monoclinic BaTiS4 [#15], -2% biaxial strain in the (100) plane / DFT (PBEsol) / volume: 26.1 Å³/atom
rhombohedral CoRhSe3 [#148] / r2SCAN+rVV10 / volume: 17.6 Å³/atom
Ag3Ba2SrAsSb2 [Amm2] / DFT (r2SCAN) / volume: 28.6 Å³/atom
orthorhombic W5Ag [#65] / r2SCAN+SOC / volume: 16.2 Å³/atom
tetragonal hafnium oxide / DFT (r2SCAN) / volume: 11.1 Å³/atom; vs observed: HfO2 (P21/c): volume = 11.53 Å³/atom (diffraction)
Ba8Ca [I4/mmm] / DFT (r2SCAN) / volume: 63.9 Å³/atom
rock-salt lanthanum monosulfide [#225] / PET-OMat-S (machine-learned potential) / volume: 25.4 Å³/atom; vs observed: volume = 24.24 Å³/atom (diffraction)
PbSb2Te [R3m] / r2SCAN+rVV10 / volume: 32.9 Å³/atom
trigonal Fe7Al2 [#164] / MEAM (force field) / volume: 12.0 Å³/atom
orthorhombic CaLaAgS3 [#62] / DFT (r2SCAN) / volume: 22.9 Å³/atom
rhombohedral SrCaBi2O6 [#146], -1.5% biaxial strain in the (10-10) plane / revPBE0 / volume: 15.3 Å³/atom
tetragonal Ag2CuSbSe4 [#121] / DFT (r2SCAN) / volume: 25.8 Å³/atom
GaSe [I4/mmm] / DFT (PBEsol) / volume: 19.9 Å³/atom; vs observed: GaSe (P63/mmc): volume = 24.13 Å³/atom (diffraction)
AlB2-type calcium disilicide / r2SCAN+SOC / volume: 20.3 Å³/atom; vs observed: CaSi2 (P-3m1): volume = 22.25 Å³/atom (diffraction)
Sc5Pd2Ga5 [Immm] / DFT (r2SCAN) / volume: 18.3 Å³/atom
orthorhombic La5Ag2Ga2 [#64] / DFT (r2SCAN) / volume: 29.7 Å³/atom
orthorhombic Hf4Nb4MgIn [#65] / hybrid DFT (HSE06) / volume: 20.4 Å³/atom
tetragonal Zr5NbRh4 [#123] / DFT (r2SCAN) / volume: 18.1 Å³/atom
BaSr5Ni2O8 [C2] / PET-OMat-S (machine-learned potential) / volume: 16.5 Å³/atom
trigonal AgHg2LaBi2 [#164] / DFT (r2SCAN) / volume: 27.3 Å³/atom
trigonal WTaAl10 [#149] / DFT (r2SCAN) / volume: 15.5 Å³/atom
Ca2Ga0.214Al1.786O5 [#46], random alloy / DFT (r2SCAN) / volume: 11.4 Å³/atom
tetragonal TaMoN [#129] / DFT (r2SCAN) / volume: 12.4 Å³/atom; vs observed: volume = 12.34 Å³/atom (diffraction)
trigonal RbGeSbBr6 [#149], +1% uniaxial strain along [0001] / MS-B86bl / volume: 42.3 Å³/atom
orthorhombic SrCaAgZn [#38] / DFT (r2SCAN) / volume: 29.1 Å³/atom
orthorhombic PtNiGeSi [#31] / DFT (r2SCAN) / volume: 14.3 Å³/atom
tetragonal GaTa52Se27 [#79] / r2SCAN+D4 / volume: 24.8 Å³/atom
rhombohedral CdHfO3 (cadmium hafnate) [#148], +2.4% biaxial strain in the (10-10) plane / vdW-DF3-opt1 / volume: 13.4 Å³/atom
tetragonal Ca2Ag4InGa3 [#115] / DFT (r2SCAN) / volume: 21.4 Å³/atom
Mg2Nb2IBr7 [Cm] / BEEF-vdW / volume: 29.4 Å³/atom
orthorhombic ZrSPo [#62], +1% uniaxial strain along [100] / PET-MAD-S 1.6+D3(BJ) (machine-learned potential) / volume: 28.2 Å³/atom
orthorhombic Zr2CuGeSi3 [#63] / DFT (r2SCAN) / volume: 16.3 Å³/atom